DFT results

zinc telluride (space group Cmcm) | r2SCAN with spin–orbit coupling (remark: The undoped crystal's own electrons and holes change the coefficient by 10 μV/K or more up to 10²¹ per cm³ at 300 K, up to 10²¹ at 600 K and up to 10²¹ at 900 K, and the second set's often at heavier doping and lower temperature too. Those values hang on the overlap, and on giving electrons and holes the same relaxation time. r2SCAN can close a real gap) | undoped Seebeck coefficient at 300 K 9 μV K⁻¹ | undoped Seebeck coefficient at 600 K 16 μV K⁻¹ | undoped Seebeck coefficient at 900 K 20 μV K⁻¹
Na2TiSe3 (space group C2/m) | r2SCAN with spin–orbit coupling | r²SCAN energy gap with spin-orbit interaction 0.89 eV
Zr2Ir2Cu (space group C2/c) | BLYP (remark: doubtful: it includes the strain energy of another functional's geometry) | formation energy per atom -0.66 eV/atom
C12H11NO3 (space group P-1) | r2SCAN+rVV10 | V/N 8.8 Å³ per atom
BaRhIn3 (space group Pnma) | r2SCAN | N(E_F) 0.54 per eV per atom
AgCu2PS4 (space group Pmn21), interstitial Ag | r2SCAN with HSE06 band edges | 0–0 transition energy for hole capture starting from charge state -1 1.60 eV | lattice reorganization energy λ (h⁺ capture, initial q = -1) 0.43 eV | average phonon energy for hole capture in charge state -1 16 meV | classical activation energy for non-radiative capture of a hole by the defect with charge -1 0.81 eV | emission peak energy for radiative hole capture in charge state -1 1.17 eV | free-to-bound emission linewidth at 300 K (hole capture in charge state -1) 0.35 eV
YThN2 (space group R-3m) | r2SCAN | V/N 16.0 Å³ per atom
Mg3ZnV2O8 (space group R-3m), +2.4% uniaxial deformation along [0001] | PBEsol+U | net magnetization 0.14 μ_B/atom
C16H22O8 (space group P-1), at 2 GPa | GW (G0W0@r2SCAN) | calculated energy band gap 5.22 eV
BaSn2O5 (space group C2/m) | r2SCAN | calculated energy band gap 2.02 eV
Bi4Ge3O12 (110) [I-43d]/Y3GaO6 (110) [Cmc2_1] | r2SCAN+rVV10 | minimum interfacial distance 2.19 angstrom
Li6PO5Br (space group F-43m), under biaxial strain of +0.5% in the (001) plane | PBEsol | electron band mass 0.54 mₑ
Fe3CoNi6 (space group P2_1/m) | r2SCAN | Fe 3d PDOS at E_F (states/eV/Fe atom) 0.61 | Co 3d PDOS at E_F (states/eV/Co atom) 0.52 | Ni 3d PDOS at E_F (states/eV/Ni atom) 0.48
Fe4IrAl5 (space group P4/mmm), +1.6% biaxial strain in (001), no Poisson relaxation | PBEsol+DMFT | largest lasting magnetic moment of any d shell in the paramagnetic regime 0.676 μ_B | maximum short-time (τ = 0) d-shell moment 1.764 μ_B | quasiparticle mass renormalization 1.728
C11H8Cl2N2OZn (space group C2/c) | r2SCAN+rVV10 | energy above hull (E_hull) 247 meV per atom | cohesive energy E_c 5.03 eV/atom | D_calc 1.85 g cm⁻³
Tl2Hg3S4 (space group C2/c) | r2SCAN0 | calculated energy band gap 3.36 eV; vs experiment: optical gap = 2.05 eV (at an unstated temperature)
Ag2In2Bi (space group P4/mbm) | r2SCAN | V/N 23.4 Å³ per atom
ZnAlON (space group Pca2_1) | r2SCAN (remark: signs depend on the cell's orientation) | piezoelectric constant d15 10.8 pC/N | piezoelectric constant d24 4.3 pC/N | piezoelectric constant d31 3.3 pC/N | piezoelectric constant d32 0.0 pC/N | piezoelectric constant d33 -5.0 pC/N
C14H8CuN8 (space group Cc) | HSE06 | largest absolute integrated magnetization in any Cu atomic sphere 0.75 μ_B
BaSr3Mg2AsP3 (space group Cm) | PBEsol (remark: doubtful) | ⟨ε_∞⟩ 8.561 | isotropically averaged refractive index n(λ → ∞) 2.926
Cr3Tc2C4(10-10) surface (space group P6_3/mmc), spin-paired calculation | r2SCAN | surface energy 3.32 J/m²
K2CuF4 (space group Cmce) | r2SCAN | V/N 15.4 Å³ per atom; vs experiment: volume = 15.85 Å³/atom (diffraction)
C11H9Cl2NO6 (space group P-1) | r2SCAN with spin–orbit coupling | SOC-induced valence-band spin splitting 0.00 meV | valence-band spin-splitting strength α_v 0.00 eV Å | spin splitting of the conduction band 0.00 meV | conduction-band spin-splitting constant α 0.00 eV Å
CuScZrS4 (space group Imma), conduction-band electrons | HSE06 with spin–orbit coupling | thermopower at 300 K for a doping level of 1e+18 cm⁻³ -334 μV K⁻¹ | thermopower at 300 K for a doping level of 1e+19 cm⁻³ -155 μV K⁻¹ | thermopower at 300 K for a doping level of 1e+20 cm⁻³ -47 μV K⁻¹